Simulation summary

According to r2SCAN+rVV10, RbHfSe2 [R-3m, rhombohedral] (non-spin-polarized) has an E<sub>f</sub> of -1.47 eV/atom.

At the GGA-PBEsol level, ordered CaMg<sub>1.5</sub>Zn<sub>0.5</sub> [R-3m, no. 166] shows an E<sub>f</sub> of -0.14 eV/atom.

At the r²SCAN level, Zr4GaAsN2 [P-6m2] shows an E<sub>f</sub> of -1.38 eV/atom.

According to r2SCAN+rVV10, Br<sub>6</sub>O<sub>4</sub>Sm<sub>3</sub>Ta [P6<sub>3</sub>/m, no. 176] has an E<sub>f</sub> of -2.75 eV/atom.

At the r²SCAN level, MnNi5Te [P4/mmm] shows an E<sub>f</sub> of -0.07 eV/atom.

According to r²SCAN, H<sub>3</sub>Tb [Pmma, no. 51] has an E<sub>f</sub> of -0.66 eV/atom.

According to r2SCAN+rVV10, C<sub>6</sub>H<sub>12</sub>N<sub>3</sub>OP [R3m, no. 160] has an E<sub>f</sub> of -0.21 eV/atom.

According to HSE06, Ca<sub>3</sub>Ga<sub>2</sub>O<sub>6</sub> [I4/mmm, no. 139] has an E<sub>f</sub> of -2.53 eV/atom.

According to r²SCAN, OSb<sub>2</sub>SrTi<sub>2</sub> [P4/mmm, no. 123] has an E<sub>f</sub> of -1.53 eV/atom.

At the PBE0 level, hawleyite (CdS) shows an E<sub>f</sub> of -0.78 eV/atom. When it is measured, the formation enthalpy is -147.6 kJ/mol (powder, 298 K, oxide melt drop solution calorimetry).

According to HSE06, N<sub>4</sub>TaW<sub>3</sub> [C2, no. 5] has an E<sub>f</sub> of -0.37 eV/atom.

At the r2SCAN+rVV10 level, BiIn<sub>3</sub>Sn [P2<sub>1</sub>/m, no. 11] shows an E<sub>f</sub> of 0.00 eV/atom.

At the LDA level, rhombohedral Sb<sub>2</sub>Te<sub>3</sub> [R-3m, no. 166] shows an E<sub>f</sub> of -0.12 eV/atom. In the lab, it shows a formation enthalpy of -57 kJ/mol (trigonal).

At the GGA-PBEsol level, Ag<sub>2</sub>K<sub>2</sub>S<sub>4</sub>Th [C2/m, no. 12] shows an E<sub>f</sub> of -1.21 eV/atom.

According to r2SCAN+rVV10, Au<sub>6</sub>Rb<sub>4</sub>S<sub>2</sub>Se<sub>3</sub> [P-62c, no. 190] has an E<sub>f</sub> of -0.69 eV/atom.

At the r²SCAN level, ordered Si<sub>0.5</sub>Sn<sub>0.5</sub> [Pm-3m, no. 221] shows an E<sub>f</sub> of 0.69 eV/atom.

According to r2SCAN+rVV10, La<sub>2</sub>SSe<sub>2</sub> [Ibam, no. 72] has an E<sub>f</sub> of -2.32 eV/atom.

According to HSE06+D3, Pb18PdTiO22 [I4] has an E<sub>f</sub> of -1.11 eV/atom.

At the r²SCAN level, AcN<sub>3</sub>U [Pm-3m, no. 221] shows an E<sub>f</sub> of -1.61 eV/atom.

According to r2SCAN+rVV10, Rb2LiAs [Cmcm] has an E<sub>f</sub> of -0.57 eV/atom.

At the r²SCAN level, La<sub>2</sub>PPd<sub>3</sub> [Fmmm, no. 69] shows an E<sub>f</sub> of -1.07 eV/atom.

At the r2SCAN+rVV10 level, C<sub>11</sub>H<sub>6</sub>As<sub>2</sub>Fe<sub>3</sub>O<sub>9</sub> [Cmc2<sub>1</sub>, no. 36] shows an E<sub>f</sub> of -0.52 eV/atom.

At the PET-OMat-S (machine-learned potential) level, Au<sub>4</sub>BiGe<sub>4</sub>Sb<sub>3</sub> [P3m1, no. 156] (remark: doubtful: it relaxed to a cell whose proportions differ from the given one's by over 8%) shows an E<sub>f</sub> of 0.06 eV/atom.

According to r²SCAN, Ca<sub>4</sub>Hf<sub>4</sub>O<sub>11</sub> [Pm, no. 6] has an E<sub>f</sub> of -3.47 eV/atom.

At the WC level, AlBaInTe<sub>4</sub> [P4/nbm, no. 125] (remark: doubtful: it includes the strain energy of another functional's geometry) shows an E<sub>f</sub> of -0.80 eV/atom.

At the r2SCAN+rVV10 level, C<sub>11</sub>H<sub>15</sub>FN<sub>2</sub>O<sub>5</sub> [C2, no. 5] shows an E<sub>f</sub> of -0.43 eV/atom.

According to HSE06, V2IrTe6 [C2/m] (remark: doubtful: it includes the strain energy of another functional's geometry) has an E<sub>f</sub> of -0.49 eV/atom.

According to r²SCAN, AlIn<sub>2</sub>N<sub>3</sub> [Pm, no. 6] has an E<sub>f</sub> of -0.53 eV/atom.

According to HSE06, C<sub>2</sub>TaTi [Pmmn, no. 59] (remark: doubtful: it includes the strain energy of another functional's geometry) has an E<sub>f</sub> of -0.94 eV/atom.

At the r²SCAN level, C<sub>3</sub>Ti<sub>2</sub>W<sub>2</sub> [R-3m, no. 166] shows an E<sub>f</sub> of -0.64 eV/atom.

According to r²SCAN, CHgTh<sub>3</sub> [Pm-3m, no. 221] has an E<sub>f</sub> of -0.29 eV/atom.

According to r²SCAN, AgF<sub>6</sub>GaMg [P-31c, no. 163] has an E<sub>f</sub> of -2.82 eV/atom.